First-principles data

Tl3Er3ZrSe8 (No. 166) was studied in r2SCAN+rVV10, where its formation energy per atom equals -1.6 eV per atom. Nb2PtCo3 (R-3m) was studied in LDA (VWN) (remark: doubtful: the average over energy may be far from the value at the Fermi level itself, and can even change the other way), where its density of states within about 0.2 eV of the Fermi energy equals 1.520 states/eV per atom. Within r2SCAN, Rh5CuAl6 (No. 71) is found to have an unscreened Drude plasma energy of 4.42 eV, a lowest unscreened intraband plasma energy over electric-field directions of 3.54 eV, a ħω of the lowest plasmon of 19.87 eV, a quasi-static Q_LSPR (−ε_1/ε_2) at 633 nm of 0.44, a fraction of incident sunlight absorbed by an opaque specimen of 40 % and a visible light transmittance of a 10 nm film of 40 %. NiTi3V2(PO4)6 (R3) (at 600 K) was studied in r2SCAN+U, where its median free path of the heat carriers equals 24 nm, its median heat-carrier speed equals 4.0 km s⁻¹ and its median relaxation time of heat-carrying phonons equals 4.9 ps. Within r2SCAN, Mg6NiIn2 (No. 189) is found to have a shear elastic modulus of 24.6 GPa, an elastic modulus (E) of 63.3 GPa, a Poisson's ratio ν of 0.29, a calculated density of 3.89 g cm⁻³, a bulk modulus under hydrostatic loading of 48.6 GPa and a universal elastic anisotropy (A_U) of 0.34. Cd4Be3Si3O12S (No. 218) (calculated at 600 K) was studied in r2SCAN, where its phonon frequency below which 50% of the heat is carried equals 48 cm⁻¹ and its phonon frequency below which 90% of the heat is carried equals 153 cm⁻¹. BaMn(SO4)2 (R-3) was studied in r2SCAN+U shifted to the HSE06 gap, where its ordinary refractive index at 589 nm equals 1.69 and its refractive index along the c axis at 589 nm equals 1.68. Within r2SCAN shifted to the HSE06 gap, RaSrCaMoO6 (No. 216) is found to have a direct absorption edge (α = 10 μm⁻¹) of 3.99 eV, a 589 nm absorption coefficient due to k-conserving transitions of 0.00 per μm and a limiting efficiency of a 0.5-micrometre-thick solar cell based on the direct absorption spectrum of 0.4 %. K3HSe2O8 (No. 15) was studied in r2SCAN, where its average Bader volume of K equals 19.5 Å³, its average Bader volume of H equals 1.1 Å³, its average Bader volume of Se equals 8.4 Å³ and its average Bader volume of O equals 17.4 Å³. Within WC, CaMg2Bi2 (P-3m1) is found to have a mean atomic volume of 30 Å3/atom. In experiments on CaMg2Bi2 (P-3m1), the volume is 29.76 Å³/atom (diffraction). Sc3Ir (Pnma) was studied in r2SCAN, where its nearest-neighbour Sc–Ir distance equals 2.58 Å. LiO3 (No. 44) was studied in r2SCAN, where its E_hull equals 118 meV atom⁻¹, its cohesion energy equals 3.18 eV per atom and its calculated density equals 2.35 g cm⁻³. ordered Hf0.75Zr0.125Ti0.125 (No. 38) was studied in r2SCAN, where its zz component of the Zr electric-field-gradient tensor in its principal axis system equals 4.32 ×10²¹ V/m², its (V_xx − V_yy)/V_zz at the Zr site equals 0.11, its Zr quadrupolar coupling magnitude equals 18.4 MHz, its frequency of the uppermost Zr NQR line equals 5.50 MHz, its zz component of the Ti electric-field-gradient tensor in its principal axis system equals 1.61 ×10²¹ V/m² and its (V_xx − V_yy)/V_zz at the Ti site equals 0.07. PtInSn (No. 216) was studied in r2SCAN, where its spectral position of the reflectivity minimum equals 600 nm and its reflectance R(λ_dip) equals 45 %. Within PBEsol, MgZn5SiO8 (Immm) is found to have a formation energy per atom of -1.9 eV per atom. Cu5Hg2Al (No. 139) was studied in vdW-DF3-opt2, where its calculated band gap equals 0.0 eV. Zn2MnWO6 (No. 14) was studied in r2SCAN+U, where its electron density-of-states effective mass equals 2.5 m_0, its conduction-band effective DOS at room temperature equals 9.8e+19 cm⁻³, its energy separation to the next conduction band of the same spin equals 0.00 eV, its hole mass equals 4.7 m_0, its hole density-of-states effective mass equals 7.9 m_0 and its N_v at room temperature equals 5.6e+20 cm⁻³. monoclinic MgGeO3(110) on CsCl-type TlCl(110) was studied in r2SCAN+rVV10 with HSE06 band edges, where its valence-band edge of MgGeO3 above that of TlCl equals -1.54 eV and its conduction-band edge of MgGeO3 above that of TlCl equals 0.776 eV. Ga as a dilute alloying solute in TaRhGe (No. 62) was studied in r2SCAN (remark: it replaces Ge; with a chemical potential of -0.69 eV for the replaced atom), where its impurity solution energy relative to its pure element equals -0.39 eV. BaSr2F6 (No. 139) was studied in r2SCAN, where its root mean square atomic displacement (Ba, ∥ c, 298 K) equals 0.084 Å, its rms displacement of Ba perpendicular to c at 298 K equals 0.086 Å, its root mean square atomic displacement (Sr, ∥ c, 298 K) equals 0.085 Å, its rms displacement of Sr perpendicular to c at 298 K equals 0.085 Å, its root mean square atomic displacement (F, ∥ c, 298 K) equals 0.105 Å and its rms displacement of F perpendicular to c at 298 K equals 0.106 Å. Mn2FeS4 (No. 74) was studied in r2SCAN, where its Bader partial charge averaged over Mn sites equals 1.30 e, its Bader partial charge averaged over Fe sites equals 1.31 e and its Bader partial charge averaged over S sites equals -0.98 e. Within PBEsol, HfCo2Al (No. 225) is found to have a density of states within about 0.4 eV of the Fermi energy of 0.546 states/eV per atom, an electron spin polarization in an energy window around E_F of 32.43 % and a max. atomic spin moment m_s of 0.561 μ_B. Within PBEsol, Ca2Li3Ga (No. 8) is found to have a longitudinal wave speed c_L in a polycrystal of 4.471 km s⁻¹, a v_t (polycrystal) of 2.518 km s⁻¹ and a Debye temperature (elastic) of 289.0 K. Tl2CoNp3O12 (No. 2) was studied in r2SCAN+U, where its magnetisation μ_0M equals 0.22 T. orthorhombic PbBr2 (geometry from r2SCAN plus rVV10 nonlocal correlation) was studied in HISS, where its calculated band gap equals 4.4 eV. Measurements on it find a band gap of 4.23 eV (from exciton spectrum). Within r2SCAN, Pt7GaGe2Bi2 (No. 139) is found to have an average Bader volume of Pt of 20.3 Å³, an average Bader volume of Ga of 10.6 Å³, an average Bader volume of Ge of 16.8 Å³ and an average Bader volume of Bi of 23.8 Å³. Electrons in Ba2SrBi2 (Cmc21) was studied in r2SCAN + SOC (remark: The undoped crystal's own electrons and holes change the coefficient by 10 μV/K or more up to 10¹⁸ per cm³ at 900 K, and the second set's often at heavier doping and lower temperature too. Those values hang on the gap, and on giving electrons and holes the same relaxation time. r2SCAN usually makes a gap too narrow. HSE06 gives these bands a gap of 0.88 eV), where its S at carrier concentration 1e+18 cm⁻³ and T = 300 K equals -376 uV/K, its S at carrier concentration 1e+19 cm⁻³ and T = 300 K equals -189 uV/K, its S at carrier concentration 1e+20 cm⁻³ and T = 300 K equals -61 uV/K and its S at carrier concentration 1e+21 cm⁻³ and T = 300 K equals -34 uV/K. N on Se's site in Ca2Bi2Se5 (P-3m1) (site 2d at 1/3 2/3 0.41) was studied in r2SCAN+rVV10 with HSE06 band edges (remark: further charges may be stable), where its number of unpaired electrons (q = 0) equals 1 and its number of unpaired electrons (q = -1) equals 0.00. I-Cu2WSe4 was studied in r2SCAN+rVV10 shifted to the HSE06 gap, where its n_∞ equals 2.85, its high-frequency dielectric constant equals 8.10, its real refractive index (589 nm) equals 3.39, its static electronic birefringence equals 0.198, its birefringence at 589 nm equals 0.326 and its direct absorption edge (α = 1 μm⁻¹) equals 2.20 eV. NaAuBaSe2 (No. 13) (constrained to the NaAuPbSe2 lattice) was studied in r2SCAN, where its min. optical phonon freq. at Γ (imag. as negative) equals 38.82 cm⁻¹, its average ε_∞ equals 5.410 and its direction-averaged n(0) equals 2.326. Within r2SCAN, NdZnSbO (P4/nmm) is found to have a formation energy per atom of -1.9 eV per atom. NbPd2 (No. 71) (uniaxial [100] strain of +2%) was studied in r2SCAN, where its density of states within about 0.2 eV of the Fermi energy equals 0.594 states/eV per atom, its Fermi velocity averaged over the Fermi surface equals 5.329 10⁵ m/s, its E_strain equals 2.950 meV atom⁻¹ and its uniaxial stress (+ tensile, − compressive) equals 2.704 GPa.